DFT results

BaCa2P2 [#164]; diffusion Monte Carlo on cohesion (with LDA's fixed nodes, against r2SCAN+rVV10); cohesive energy correction ΔE_coh from diffusion quantum Monte Carlo -0.27 eV atom⁻¹
indium monosulfide (InS) [#160], conduction electrons; r2SCAN + SOC; maximum power factor per unit relaxation time (PF/τ) at 300 K 1.7 ×10¹⁰ W/(m K² s); maximum power factor per unit relaxation time (PF/τ) at 600 K 9.9 ×10¹⁰ W/(m K² s); maximum power factor per unit relaxation time (PF/τ) at 900 K 26 ×10¹⁰ W/(m K² s)
HgCdSe (Hg content 43.75%)/HgMgSe (Hg content 25%) heterostructure on GaSb(001); HSE06 + SOC; conduction band offset of Hg0.25Mg0.75Se with respect to Hg0.4375Cd0.5625Se 0.950 eV; valence band offset of Hg0.4375Cd0.5625Se with respect to Hg0.25Mg0.75Se 0.535 eV; computed bandgap of Hg0.4375Cd0.5625Se 0.608 eV; computed bandgap of Hg0.25Mg0.75Se 2.094 eV
Na2CePa2Se6 [C2/m]; r2SCAN+rVV10; number of electrons in occupied 5d states per Ce atom 1.7; number of electrons in occupied 4f states per Ce atom 1.2; centroid of the occupied Ce 4f PDOS (EF = 0) -0.77 eV; number of electrons in occupied 6d states per Pa atom 2.4; number of electrons in occupied 5f states per Pa atom 1.9; centroid of the occupied Pa 5f PDOS (EF = 0) -1.18 eV
V4PtGa [#36]; r²SCAN; Drude plasma frequency 2.38 eV; root mean square (RMS) electron velocity on the Fermi surface 2.15 ×10⁵ m/s; electrical resistivity times electron MFP 20.0 ×10⁻¹⁶ Ω m²; lowest free-carrier plasma energy 1.42 eV; maximum plasma frequency 3.42 eV; figure of merit ρλ along the optimal transport axis 10.2 ×10⁻¹⁶ Ω m²
vanadium ditelluride (VTe2) [#12], double counting: fixed, bands: r2scan, kelvin: 600; r2SCAN+DMFT at 600 K with a fixed double counting; minimum of the magnetic-ion character at the VBM and at the CBM (DMFT, 0 if gapless or if the gap is set by a wide band) 0.00 %
Ba4Te3Br2 [#12]; r2SCAN+rVV10; DOS effective mass md* of the conduction band 1.1 m0; conduction band effective density of states Nc at 300 K 2.8e+19 per cm³; E_CB2 − E_CB1 0.78 eV; effective mass (holes) 1.4 m0; hole density-of-states effective mass 2.7 m0; Nv at 300 K 1.1e+20 per cm³
YCuTe2 [#156]; r2SCAN+rVV10 and r2SCAN (remark: signs depend on the cell's orientation); piezoelectric modulus d15 -8.0 pC/N; piezoelectric modulus d22 0.3 pC/N; piezoelectric modulus d31 0.0 pC/N; piezoelectric modulus d33 -2.8 pC/N
silver bismuth tungstate (AgBiW2O8) [#12]; r²SCAN; energy above the convex hull 0.0 meV per atom; cohesive energy 5.54 eV atom⁻¹; D_calc 8.39 g/cc; formation energy with SOC -1.827 eV atom⁻¹
B19 WIr [Pmma]; BLYP; cell volume per atom 15.8 Å³ per atom; vs experimental value: volume = 14.78 Å³/atom (diffraction)
4H-SrMnO3 [P63/mmc]; r2SCAN+U; incompressibility 140 GPa; vs experimental value: bulk modulus = 115.6 GPa (4-layer polytype, powder, synchrotron XRD in diamond anvil cell)
MoIr5 [#65]; HSE; cell volume per atom 14.2 Å³ per atom
La3Mg2Al [P-3m1]; r²SCAN; incompressibility 38 GPa
Sc2ZrO4F2 [#61]; r2SCAN+rVV10; incompressibility 192 GPa
ordered In0.5Ga0.5Sn2 [#71]; r²SCAN; average QTAIM atomic volume of In 24.6 Å³; average QTAIM atomic volume of Ga 22.5 Å³; average QTAIM atomic volume of Sn 27.2 Å³
Rb3La2AcSe6 [#12]; r2SCAN+rVV10 shifted to the HSE06 gap; energy at which direct absorption first reaches 1 per micrometre 3.39 eV; computed offset of the absorption onset above the band gap 0.30 eV; energy at which direct absorption first reaches 10 per micrometre 3.51 eV; coefficient of direct absorption for 589 nm light 0.00 per μm; ideal solar cell efficiency η (thickness L = 0.5 μm, direct absorption) 1.6 %
CuInSeS [Cc], (110) surface, ending in Cu over S, from the bulk band edges; HSE; surface ionisation energy 5.74 eV
C26H24Cl6N2O2Pt [#2]; r2SCAN+rVV10; average QTAIM atomic volume of N 13.5 Å³; average QTAIM atomic volume of H 5.0 Å³; average QTAIM atomic volume of Pt 14.3 Å³; average QTAIM atomic volume of C 10.2 Å³; average QTAIM atomic volume of O 19.1 Å³; average QTAIM atomic volume of Cl 30.0 Å³
Cs2YbCl4 [#139]; HSE; computed VBM–CBM gap 2.83 eV
PtAgZn4 [#12]; r²SCAN; ε2^inter(3 eV) 11; ε2^inter(5 eV) 6.4
ordered W3Ge0.5Si0.5 [#200]; GGA-PBEsol; resistivity ρ at 300 K 15.4 micro-ohm cm
NaTaSeS [#186]; r²SCAN; energy above the convex hull 8 meV per atom; cohesive energy 4.85 eV atom⁻¹; D_calc 6.92 g/cc; formation energy with SOC -1.220 eV atom⁻¹
ZrMo [#74]; r²SCAN; ε2^inter(0.5 eV) 85; ε2^inter(0.75 eV) 49; ε2^inter(1 eV) 33; ε2^inter(1.25 eV) 28; ε2^inter(1.5 eV) 24; ε2^inter(2 eV) 25
CsPO2N2H4 [#96]; r²SCAN; total (electronic + ionic) dielectric constant 5.5
Mo2WRu3Ni6 [#12], ε_biax = -2.4% in the (001) plane; PET-OMat-S (machine-learned potential); lowest zone-center optical phonon frequency (negative if imaginary) 86.01 1/cm
Ca3Lu4O9 [#146]; r²SCAN; switching energy barrier ΔE (upper limit) 73.9 meV per atom; upper limit on the depth of the polar energy well 18.5 meV per atom; upper limit on the intrinsic ferroelectric switching field Esw 77.3 MV/cm; E_nonpolar − E_polar 73.9 meV per atom
Rb6I2BrCl3 [C2/m]; r2SCAN + SOC; spin-splitting energy ΔE (VB) 0.00 meV; spin-splitting parameter α of the valence band 0.00 eV Å; spin-orbit-induced spin splitting in the conduction band 0.00 meV; coefficient α of the linear-in-k spin splitting in the conduction band 0.00 eV Å
Ca3CrN3 [#63]; r²SCAN; effective mass of electrons 0.96 m0
Rb2Mg2SeS2 [#12]; r2SCAN + SOC; spin-splitting energy ΔE (VB) 0.00 meV; spin-splitting parameter α of the valence band 0.00 eV Å; spin-orbit-induced spin splitting in the conduction band 0.00 meV; coefficient α of the linear-in-k spin splitting in the conduction band 0.00 eV Å
HfPd2Ag [P4/mmm]; r²SCAN; DOS within ~0.4 eV of EF 0.331 states/eV per atom
CoSi2/Si(110), with interfacial Li; r²SCAN; γ_int 0.86 J/m^2
Ba4Cu3Zn [#25]; r²SCAN; reflectance at 450 nm 45 %; reflectance at 550 nm 59 %; reflectance at 633 nm 62 %; reflectance at 650 nm 62 %